DFT results

Task: estimate the vdW-DF3-opt1 result for 1T-NbTe₂ (space group P-3m1).
Answer: V/N 26.3 Å^3/atom
Measurements on NbTe2 (C2/m) find a volume of 26.20 Å³/atom (diffraction).

Q: What does GFN1-xTB (tight binding) give for GeSi₃ (space group R-3m)?
A: The V/N is 22.5 Å^3/atom.

Task: estimate the DFT-r2SCAN result for AlCu₅Pd₂ (space group Pbam).
Answer: V/N 12.6 Å^3/atom

Q: What does EAM (force field) give for Ni₃Cu₃Pt₂Co₄ (space group Pmm2) (1:1 superlattice)?
A: The V/N is 11.5 Å^3/atom.

Q: What does GFN1-xTB (tight binding) give for SiC (space group P3m1) (-2% [1-100] uniaxial strain)?
A: The V/N is 11.2 Å^3/atom.
In the lab, unstrained SiC (27-layer polytype, R3m) shows a volume of 10.34 Å³/atom (diffraction).

Q: What does DFT-r2SCAN give for SnY₄SbS₂ (space group P2/m) (-2.4% equibiaxial strain in (010))?
A: The V/N is 24.8 Å^3/atom.

Task: estimate the DFT-HSE06 result for Ga₂AlZn₃Ir₆ (space group Immm).
Answer: V/N 13.5 Å^3/atom

Task: estimate the DFT-r2SCAN result for Ir₄MnLu₂As₃ (space group P-4m2) (remark: not the ground state; doubtful).
Answer: V/N 17.2 Å^3/atom

Task: estimate the DFT (LDA) result for hcp Nb (space group P6₃/mmc).
Answer: V/N 17.7 Å^3/atom
Measurements on Nb (Im-3m) find a volume of 18.56 Å³/atom (diffraction).

Q: What does DFT-r2SCAN give for In₃Zr₇N₂ (space group Cmmm)?
A: The V/N is 19.1 Å^3/atom.

Task: estimate the DFT-r2SCAN result for YMg9Au3 (space group C2/m).
Answer: V/N 20.6 Å^3/atom

Task: estimate the vdW-DF-cx result for ZnTi₂N MAX phase.
Answer: V/N 12.9 Å^3/atom